Computed values

When NiNd2BaO5 in Immm is calculated with r2SCAN+U (remark: 4f moments left out), the site magnetic moment (max.) is 1.62 μ_B, the magnetization is 0.00 T and the E(lowest non-FM order) − E(FM) is -52 meV per magnetic atom.
When Li2CaGeO4 in I-42m (+3% biaxial strain in the (001) plane) is calculated with DFT (r2SCAN), the E(ε) − E(0) is 9.598 meV atom⁻¹ and the mean in-plane stress (negative in compression) is 5.206 GPa.
We ran DFT-PBEsol on normal spinel magnesium aluminate (remark: without LO-TO splitting) and found that its highest Γ-point phonon frequency is 747 cm⁻¹. When it is measured, the highest zone-centre phonon is 768 cm⁻¹ (cubic spinel, single crystal, confocal Raman).
When Mn2Sc in P63/mmc is calculated with DFT (r2SCAN), the ρ_calc is 5.04 g cm⁻³ and the cohesive energy per atom is 3.61 eV per atom.
We ran r2SCAN+U on lithium gadolinium tungstate (LiGdW2O8) in P-1 and found that its ρ_calc is 7.06 g cm⁻³ and its energy relative to competing phases is 11 meV atom⁻¹.
We ran DFT (r2SCAN) on Li2MgMn3O6 in C2/m and found that its ρ_calc is 4.38 g cm⁻³, its energy relative to competing phases is 71 meV atom⁻¹ and its cohesive energy per atom is 4.84 eV per atom.
When B2NP in Pmc21 is calculated with WC, the computed band gap Eg is 0.77 eV.
When orthorhombic nickel germanide in Pnma is calculated with DFT-PBEsol, the ΔHf is -0.37 eV per atom.
We ran DFT-PBE on Rh8Ca3B6 in Fmmm and found that its ρ_calc is 7.24 g cm⁻³, its energy relative to competing phases is -4 meV atom⁻¹, its cohesive energy per atom is 5.87 eV per atom and its DOS(EF) is 0.30 per eV per atom.
When CsCl-type TlTb is calculated with PBEsol, quasi-harmonic to first order, the direction-averaged linear CTE at 300 K from PBEsol is 16.0 ppm/K, the average αL (PBEsol, 300–1000 K) is 16.5 ppm/K, the average Grüneisen parameter at 300 K (PBEsol) is 1.89 and the isochoric thermal pressure coefficient at 300 K calculated with the PBEsol functional is 3.00 MPa/K.
We ran r2SCAN+rVV10 on Yb4BaSi5 in Cmcm (ISPIN = 1) and found that its ρ_calc is 6.50 g cm⁻³, its cohesive energy per atom is 4.22 eV per atom and its DOS(EF) is 0.904 per eV per atom.
We ran DFT-PBEsol on CsCl-type ZnY (+1% (001) biaxial strain) and found that its phonon resistivity ρph perpendicular to c at T = 300 K is 61.39 micro-ohm cm, its c-axis ρe-ph at 300 K is 75.16 micro-ohm cm, its total EPC strength λ is 0.804 and its electronic mean free path at T = 300 K is 1.971 nm. Experiment gives unstrained ZnY (β' (ordered beta-brass type), Pm-3m) a resistivity of 30 μΩ cm (single crystal, 298 K, approximate value).
We ran r2SCAN+rVV10 on Ba3SbF4 in P4/mmm and found that its lowest principal plasma energy is 0.03 eV, its α_sol (flat surface) is 61 %, its localised surface plasmon Q factor (−ε1/ε2) for 1550 nm light is 5.81, its reflectivity R(λ = 1550 nm) is 66 %, its luminous transmittance in daylight (10 nm film) is 98 % and its variation of reflectance R with polarisation at 1550 nm is 81 points.
When CdAu in P6/mmm is calculated with DFT (r2SCAN), the ρ_calc is 11.61 g cm⁻³, the energy relative to competing phases is 48 meV atom⁻¹, the cohesive energy per atom is 2.41 eV per atom and the DOS(EF) is 0.35 per eV per atom. When CdAu (trigonal, P31m) is measured, the density is 14.02 g/cm³ (298 K, X-ray density, X-ray diffraction).
We ran DFT (LDA) on a two-dimensional crystal of GeSb2S2Te2 in R3m (number of layers: 1) and found that its cleaving energy is 0.53 J m⁻².
We ran DFT (r2SCAN) on a two-dimensional crystal of PdTa2S6 in C2/m (number of layers: 1) and found that its D(E) averaged from about 0.2 eV below to about 0.2 eV above EF is 0.109 states/eV per atom.